Comparing methods with experiment: shear modulus

rock-salt LiBr (Fm-3m): calculated: DFT (PBEsol) 19.13 GPa; HSE06 hybrid DFT 17.1 GPa; r2SCAN meta-GGA 19 GPa; DFT (PBE) 16.16 GPa; BLYP 12.1 GPa | expt.: 15.06 GPa (rock salt, 295 K, Hill average of single-crystal elastic constants, ultrasonic pulse)
bcc K: calculated: PBE+D3 1.51 GPa; r²SCAN+D3(BJ)+SOC 1.37 GPa; DFT (PBEsol) 1.31 GPa; DFT (PBE) 1.24 GPa; HSE06 hybrid DFT 1.29 GPa | expt.: 1.3 GPa (bcc); 0.9 GPa (Voigt-Reuss-Hill average of measured elastic constants)
rutile-type MnF2: calculated: r2SCAN meta-GGA 29 GPa; PBE0 30.7 GPa; DFT (PBE) 27.13 GPa; DFT-LDA 27.3 GPa; DFT (PBEsol) 27 GPa | expt.: 30.84 GPa (rutile, 298 K, Hill average from single-crystal elastic constants, resonance); 30 GPa (single crystal, Voigt-Reuss-Hill average of measured single-crystal constants)
CaCu5-type LaNi5 (P6/mmm): calculated: BLYP 45.9 GPa; r2SCAN meta-GGA 62.2 GPa; DFT (PBE) 58.6 GPa; r²SCAN+rVV10 65.1 GPa; optB88-vdW 57 GPa | expt.: 55.5 GPa (single crystal)
beta-BaB2O4: calculated: r2SCAN meta-GGA 12 GPa | expt.: 11 GPa (β)
monoclinic Gd2O3: calculated: r2SCAN meta-GGA 62 GPa; r²SCAN+rVV10 63 GPa | expt.: 58.8 GPa (polycrystal, room-temperature moduli extrapolated linearly to zero porosity)
alpha-Sm (R-3m): calculated: r2SCAN meta-GGA 22 GPa | expt.: 19.5 GPa (α, 298 K)
anti-La2O3-type Mg3Sb2: calculated: DFT-LDA 20.6 GPa; DFT (PBE) 16.54 GPa; BLYP+D3(BJ) 23.54 GPa; r²SCAN+rVV10 21 GPa; SevenNet-l3i5+D3(BJ) (machine-learned potential) 14.49 GPa | expt.: 15.7 GPa (resonant ultrasound spectroscopy)
Cu6Sn5 (C2/c): calculated: DFT-LDA 46.1 GPa; HSE06 hybrid DFT 42.6 GPa; DFT (PBE) 35 GPa; PBE0 51.5 GPa; r2SCAN meta-GGA 42.4 GPa | expt.: 32.68 GPa (293 K, from Young's modulus and Poisson's ratio measured in compression); 35.9 GPa (ultrasonic pulse-echo)
rutile SnO2 (P42/mnm): calculated: HSE06 hybrid DFT 101 GPa; DFT (PBEsol) 87.76 GPa; DFT (PBE) 84.01 GPa; r2SCAN meta-GGA 98.85 GPa; DFT-LDA 91.6 GPa | expt.: 98 GPa (polycrystal, ultrasonic); 101.8 GPa (rutile); 101.7 GPa; 101.67 GPa (rutile, 298 K, Hill average from single-crystal constants, ultrasonic pulse)
FeSiO3 orthopyroxene: calculated: r²SCAN+D4 54.1 GPa; revPBE 32.8 GPa; r²SCAN0 58.2 GPa; HSE06 hybrid DFT 50.5 GPa; PBE0 50.8 GPa | expt.: 52 GPa (ferrosilite, 298 K, Voigt-Reuss-Hill average); 54 GPa (ferrosilite)
orthorhombic perovskite SrHfO3 (Pnma): calculated: r2SCAN meta-GGA 97 GPa; HSE06 hybrid DFT 98 GPa; r²SCAN+rVV10 97 GPa | expt.: 87.9 GPa (orthorhombic perovskite, ceramic, 298 K, 91% dense, ultrasonic pulse-echo)